Simulation summary

r2SCAN+U predicts that tetragonal K3Fe2F7 (#139) has a theoretical minimum direct energy gap of 3.16 eV.
r2SCAN+rVV10 gives trigonal Rb3Sn2O3Br (#164) a formation enthalpy of -1.69 eV per atom.
r2SCAN+U gives orthorhombic LiFe2TaO6 (#43) a mass per unit volume of 6.05 g/cm^3 and an energy above the convex hull of competing phases of 111 meV atom⁻¹.
DFT (PBE) gives monoclinic Y2RuIrGa2 (#11) a magnetic moment of 0.00 μ_B/atom.
When KMgF3 (Pm-3m) is measured, the density is 3.2 g/cm³ and a = 3.978 Å. DFT (PBEsol) predicts that perovskite KMgF3 (Pm-3m) has a mass per unit volume of 3.144 g/cm^3, an average nearest-neighbour interatomic distance of 2.161 Å, a length of lattice vector a of 3.992 Å and a mean distance between the potassium site and the 12 closest atoms of 2.822 Å.
r2SCAN+rVV10 predicts that trigonal NaSc(SO4)2 (#143) has a mass per unit volume of 2.47 g/cm^3 and a cohesive energy of 5.03 eV per atom.
PBE+D3 gives Zn3CdTeSe2S (Cm) a direction-averaged hole mass mh (harmonic mean) of 0.235 m₀.
DFT (PBEsol) gives trigonal LiCrPBr (#156) (+4.5% biaxial strain in (0001), no Poisson relaxation) a theoretical band gap of 0.34 eV.
DFT (r2SCAN) predicts that the (010) surface of wolframite-type ScTaO4 (P2/c) (11.3 Å film) has an average nearest-neighbour interatomic distance of 1.930 Å, a slab thickness between the outermost nuclei of 10.07 Å and a shortest interatomic distance of 1.862 Å.
r2SCAN+rVV10 predicts that rhombohedral Bi2SnTe4 (#166) has a lowest optical phonon frequency of 29 cm⁻¹ and a highest Γ-point phonon frequency including LO–TO splitting of 143 cm⁻¹.
In experiments on GaAs (F-43m), the volume is 22.59 Å³/atom (diffraction). LAK predicts that GaAs has a volume per atom of 23.9 Å³ per atom.
r2SCAN+rVV10 predicts that monoclinic Hg3Zn2(PO4)2 (#14) has a volume per atom of 15.1 Å³ per atom.